HfZr2PtAu2Al3 in Amm2, -4.5% biaxial strain in the (001) plane, other dimensions held by DFT (PBEsol) => electronic density of states near the Fermi level (within about 0.2 eV) 0.350 states/eV per atom, ΔE vs. the undeformed cell 93.76 meV atom⁻¹, average in-plane stress (tensile positive) -20.51 GPa
tetragonal HfMgY$_{2}$ in #123 by DFT (r2SCAN) => bulk modulus B$_{0}$ 50 GPa
ZrSe2 in P-3m1, Nb on Zr's site by the study of a defect in HSE06 (with r²SCAN+rVV10's lattice and size correction) => HSE06 donor charge transition level below the conduction band minimum 0.51 eV, HSE06 defect acceptor level above the VBM 0.89 eV, min(E$_{T}$ − E$_{V}$, E$_{C}$ − E$_{T}$) for the deepest defect level in HSE06 0.47 eV
tetragonal WCs$_{3}$F$_{7}$ in #127 by r²SCAN+U => average Bader charge of Cs 0.93 e, average Bader charge of W 2.72 e, average Bader charge of F -0.79 e
MgCdHg2Te4 in P3m1 by PET-OMat-S (machine-learned potential) => C44 10.86 GPa, Poisson's ratio (Voigt–Reuss–Hill average) 0.328, polycrystalline longitudinal sound velocity 2.860 km s⁻¹, transverse acoustic velocity v$_{T}$ in polycrystalline form 1.448 km s⁻¹, Debye temperature from elastic wave velocities 146.1 K
trigonal SrZn$_{2}$P$_{2}$ (0001) with an orthorhombic NiGe (101) overlayer by r²SCAN+rVV10 => shortest interatomic distance across the interface 2.37 angstrom, interfacial dipole energy 0.58 eV
hexagonal Al$_{2}$Be$_{3}$Si$_{6}$O$_{18}$ in #192 by hybrid DFT (HSE06) => computed energy gap 7.23 eV [observed: band gap = 8.9 eV (single crystal, 300 K, estimate from VUV reflection and luminescence excitation spectra)]
tetragonal AlIr$_{2}$NbSr in #119 by DFT (r2SCAN) => formation energy -0.65 eV per atom
monoclinic Cu$_{2}$BaF$_{8}$ in #5 by DFT (r2SCAN) => avg. Bader vol. (Ba) 24.7 Å³, avg. Bader vol. (Cu) 7.8 Å³, avg. Bader vol. (F) 14.5 Å³
MgIn2TiO6 in R3 by DFT (r2SCAN) => P$_{s}$ 92.5 μC/cm2, upper bound on the polarization switching barrier 79.3 meV atom⁻¹, upper bound on the polar well depth 56.6 meV atom⁻¹, upper bound on the ideal switching field 43.3 MV/cm, excess energy of the non-polar reference phase over the polar crystal 56.6 meV atom⁻¹
monoclinic Cs$_{2}$PF$_{8}$ in #12 by DFT (r2SCAN) => formation energy -2.72 eV per atom
Ta8Ni3C in P422, on the lattice of Ta8Si3C by MACE-MPA-0 (machine-learned potential) => lowest Γ-point phonon frequency excluding acoustic modes (imaginary reported as negative) -141.9 1/cm
NiSb2 on 4H-SiC(0001) by DFT (r2SCAN) => interfacial energy 1.77 J/m2
monoclinic Ta$_{2}$Zn$_{2}$O$_{7}$ in #12 by hybrid DFT (HSE06) => computed direct gap E$_{g}$^dir 5.26 eV
monoclinic ZnAg$_{2}$SiO$_{4}$ in #7 by DFT (r2SCAN) => shear elastic modulus 18 GPa, modulus of elasticity 52 GPa
PtCo$_{3}$Rh, film, in (11$\bar{2}$0) orientation,, about 8 Å thick, with Cu for the outermost Rh by DFT (r2SCAN) => total magnetic moment per atom 1.34 μB per atom
tetragonal Ga$_{2}$ZnNb in #123 by DFT (r2SCAN) => real part of the relative permittivity at 633 nm 2.1, Im(ε) at 633 nm 16
tetragonal In$_{2}$Pt$_{5}$Sc in #139, -0.75% biaxial strain in the (001) plane by DFT (r2SCAN) => a-axis lattice constant 4.107 angstrom, unit cell dimension c 15.78 angstrom, ρ 15.60 g cm⁻³, mean nearest-neighbour distance 2.813 angstrom, min. In–1NN distance 2.802 angstrom, maximum first-shell bond length around indium 2.907 angstrom
tetragonal SnCaSr$_{2}$N in #123 by r²SCAN+rVV10 => shear elastic modulus 35.2 GPa, modulus of elasticity 85.8 GPa, Poisson's ratio σ 0.22, ρ 4.35 g cm⁻³, bulk modulus (K) 50.4 GPa, universal elastic anisotropy index 0.20
orthorhombic AgKSe in #63 by DFT (PBEsol) => formation energy -0.62 eV per atom
BaPdO2 in Cmcm by DFT (r2SCAN) (remark: has imaginary modes) => softest phonon mode frequency (negative if unstable) -55 1/cm, phonon cutoff frequency 548 1/cm, maximum ω$_{LO}$(Γ) 545 1/cm
Ni$_{2}$Si/Si (111) contact by DFT (r2SCAN) => interfacial energy 0.511 J/m2
hexagonal NbBaO$_{3}$ in #194 by HSE06+SOC => S (undoped, τ ∝ 1/DOS, 600 K) 132 μV/K, S (undoped, τ ∝ 1/DOS, 900 K) 127 μV/K
α-W (110) with an AlB2-type ThNi$_{2}$ (10$\bar{1}$1) overlayer, fit 2 by r²SCAN+rVV10 => ideal work of separation (W$_{sep}$) 4.38 J/m2, shortest interatomic distance across the interface 2.47 angstrom, contact potential difference Φ(ThNi$_{2}$) − Φ(W) -1.60 eV